DFT results

an estimate of Ce³⁺'s light (PBEsol ΔSCF and a learned potential's force constants) run on Lu2OF4 [Pmc21], site: Lu1 finished: estimated spectral width of each of the two luminescence bands of trivalent cerium at room temperature = 178 meV